{"compound": "CuSb2", "space_group": "P-3m1, #164", "method": "r2SCAN+rVV10", "Drude plasma energy ħΩ_p [eV]": 7.54, "square root of the mean-square Fermi velocity [×10⁵ m/s]": 10.6, "ρ0λ product [×10⁻¹⁶ Ω m²]": 9.58, "minimum plasma frequency [eV]": 6.93, "maximum plasma frequency [eV]": 7.82, "resistivity × MFP along the best axis [×10⁻¹⁶ Ω m²]": 9.01}
{"compound": "KPuSnS3", "space_group": "P21/m", "method": "r2SCAN+rVV10", "effective hole mass parallel to b [mₑ]": 0.67, "effective mass of holes at 2° to the a-axis [mₑ]": 27}
{"compound": "amorphous Sn0.42Ga0.35Zn0.23O1.59", "method": "r2SCAN+rVV10", "remark": "a learned potential made the glass", "density (d) [g cm⁻³]": 5.996, "modulus of elasticity [GPa]": 116.562, "average number of nearest neighbors per cation": 5.077, "average nearest-neighbor bond length [angstrom]": 1.995, "ΔEf [eV/atom]": -1.810}
{"compound": "Na6Be8O11", "space_group": "P-1, #2", "method": "r2SCAN", "elastic stiffness constant C44 [GPa]": 55.4, "elastic stiffness constant C55 [GPa]": 45.6, "elastic stiffness constant C66 [GPa]": 32.4, "elastic stiffness constant C14 [GPa]": -9.8, "elastic stiffness constant C15 [GPa]": 12.4, "elastic stiffness constant C16 [GPa]": -6.3}
{"compound": "C2H12BI3N2", "space_group": "P21/m", "method": "r2SCAN+rVV10", "bulk modulus [GPa]": 11}
{"compound": "CaLaGa3S7", "space_group": "P2_1, #4", "system": "magnesium atom occupying a gallium lattice site, 2a position with (x, y, z) = (0.51, 0.15, 0.76)", "method": "r2SCAN with HSE06 band edges", "zero-phonon line for electron capture in charge state 0 [eV]": 2.46, "Franck–Condon shift for electron capture at charge 0 [eV]": 0.75, "avg. phonon energy (e⁻ capture at q = 0) [meV]": 26, "lower bound on the Huang–Rhys factor S for electron capture in charge state 0": 29.3, "classical electron capture barrier ΔEb (initial charge 0) [eV]": 0.98, "free-to-bound emission peak (radiative electron capture, initial q = 0) [eV]": 1.71}
{"compound": "nickel orthotitanate (Ni2TiO4)", "space_group": "Fd-3m, #227", "method": "optB88-vdW", "magnetic moment [μB/atom]": 0.57}
{"compound": "NaLiCa2Cl6", "space_group": "R3", "system": "1 + 1 superlattice", "method": "PBEsol", "orientationally averaged effective hole mass (harmonic average) [mₑ]": 1.300}
{"compound": "TiPd2Au3", "space_group": "P2_1/m, #11", "method": "r2SCAN", "average Ti Bader charge [e]": 1.61, "average Pd Bader charge [e]": -0.24, "average Au Bader charge [e]": -0.38}
{"compound": "NbMo4Si", "space_group": "Amm2", "system": "-1% uniaxial strain along [001]", "method": "BEEF-vdW", "D(E) averaged from about 0.2 eV below to about 0.2 eV above EF [states/eV per atom]": 0.853, "ΔE vs. the undeformed cell [meV per atom]": 1.124, "longitudinal stress in uniaxial tension (+) or compression (−) [GPa]": -2.125}
{"compound": "Ca2P2S6", "space_group": "P2_1/c, #14", "method": "r2SCAN", "elastic stiffness constant C46 [GPa]": 1.3}
{"compound": "Sc2Ta3Ge4", "space_group": "Pnma, #62", "system": "(010) face", "method": "r2SCAN", "work function [eV]": 4.79}
{"compound": "Cu3TiS4", "space_group": "P-43m", "method": "r2SCAN, with independent particles", "thin-film extinction coefficient (k) at λ = 365 nm": 1.06, "365 nm refractive index (RI) of the film": 2.83}
{"compound": "Ga4AlSb3As2", "space_group": "Imm2, #44", "method": "SevenNet-0 (machine-learned potential)", "formation energy from the elements [eV/atom]": -0.22}
{"compound": "Ba4PtAg", "space_group": "C2/c", "method": "r2SCAN+rVV10", "formation energy from the elements [eV/atom]": -0.37}
{"compound": "Fdd2 PtF4(010) grown on Fd-3m Si(110), fit 4", "method": "r2SCAN+rVV10 with HSE06 band edges", "valence band lineup (PtF4 measured from Si) [eV]": -0.875, "conduction band lineup (PtF4 measured from Si) [eV]": 1.31}
{"compound": "Hf4O", "space_group": "P2/m, #10", "system": "(201) face", "method": "r2SCAN+rVV10", "surface formation energy [J/m2]": 2.20}
{"compound": "Ca2CoWO6", "space_group": "R3, #146", "method": "r2SCAN+U", "avg. spin mag. moment per Co (own + induced) [μ_B]": 3}
{"compound": "La2Ni4AgP3", "space_group": "P-4m2, #115", "system": "neutral vacant lanthanum site, 30-atom simulation cell", "method": "PBEsol", "D(E) averaged from about 0.4 eV below to about 0.4 eV above EF [states/eV per atom]": 0.599}
{"compound": "Fm-3m PbSe(111) on a P6_3/m Si3N4(10-10) substrate", "method": "r2SCAN+rVV10", "ideal work of separation [J/m2]": 1.51, "d_min (film–substrate) [angstrom]": 2.21, "interface dipole [eV]": -2.02}
{"compound": "CaV2O5", "space_group": "Pmmn", "system": "W substituting for V, 1 in 8", "method": "r2SCAN", "unit cell dimension a [angstrom]": 3.594, "unit-cell edge length b [angstrom]": 11.36, "length of lattice vector c [angstrom]": 4.941, "⟨dNN⟩ at the dopant site [angstrom]": 1.747, "lattice volume change on a per-atom basis [%]": 1.339}
{"compound": "CaY2Au6", "space_group": "P6/mmm, #191", "method": "r2SCAN", "bulk modulus [GPa]": 88}
{"compound": "Ba3W2O9", "space_group": "R-3c, #167", "system": "potassium atom occupying a barium lattice site, growth conditions most conducive to defect formation", "method": "r2SCAN with HSE06 band edges", "formation energy with the Fermi level at midgap [eV]": 0.16}
{"compound": "TiFe3Ni12", "space_group": "P4/mmm, #123", "method": "r2SCAN", "n(Ti 3d) per atom summed over filled states": 3.0, "mean energy of the filled titanium 3d states measured from the Fermi level [eV]": -2.90, "n(Fe 3d) per atom summed over filled states": 6.5, "mean energy of the filled iron 3d states measured from the Fermi level [eV]": -3.86, "n(Ni 3d) per atom summed over filled states": 8.8, "mean energy of the filled nickel 3d states measured from the Fermi level [eV]": -2.42}
{"compound": "LiSrGe2", "space_group": "Pnma, #62", "method": "r2SCAN", "shear modulus μ [GPa]": 31.7, "modulus of elasticity [GPa]": 76.3, "Poisson's ratio ν": 0.20, "theoretical density [g cm⁻³]": 4.30, "bulk modulus [GPa]": 42.2, "universal anisotropic index": 0.32}
{"compound": "NiMnSe2", "space_group": "P4/mmm, #123", "method": "r2SCAN+rVV10", "resistivity–mean free path product along the worst axis [×10⁻¹⁶ Ω m²]": 108}
{"compound": "BaV6O11", "space_group": "Cmcm, #63", "method": "r2SCAN+U", "formation energy from the elements [eV/atom]": -2.64}
{"compound": "AuGeAs2", "space_group": "C2/m", "system": "-0.75% biaxial strain in the (010) plane", "method": "r2SCAN", "min. optical phonon freq. at Γ (imag. as negative) [cm^-1]": 54.60}
{"compound": "Pnma Ca2SiO4(010) on I-42d CuGaS2(101)", "method": "r2SCAN+rVV10 with HSE06 band edges", "valence band lineup (Ca2SiO4 measured from CuGaS2) [eV]": -2.92, "conduction band lineup (Ca2SiO4 measured from CuGaS2) [eV]": 0.829}
{"compound": "zircon-type lutetium vanadate", "system": "uniaxially strained by -0.5% along [110]", "method": "r2SCAN", "unit cell dimension a [angstrom]": 7.029, "length of lattice vector c [angstrom]": 6.233, "theoretical density [g cm⁻³]": 6.254, "mean nearest-neighbour distance [angstrom]": 1.800, "shortest V–X distance (X in the first shell) [angstrom]": 1.710, "maximum first-shell V–neighbour separation r_max [angstrom]": 1.710, "measured": "LuVO4 (zircon-type, I41/amd): density = 6.266 g/cm³ (single crystal, 296 K, X-ray density, single-crystal X-ray diffraction); unstrained LuVO4 (I41/amd): a = 7.023, c = 6.231 Å (powder XRD at ambient conditions)"}
{"compound": "V3Mn4Ga", "space_group": "R3, #146", "method": "r2SCAN", "max. atomic moment [μ_B]": 3.20, "spontaneous magnetization [T]": 0.55, "unsigned degree of spin polarisation at EF [%]": 42}
{"compound": "HgZn2Se3", "space_group": "Cc", "system": "Hg vacancy, in the growth that favours it most", "method": "r2SCAN+rVV10 with HSE06 band edges", "formation energy with the Fermi level at midgap [eV]": 1.32}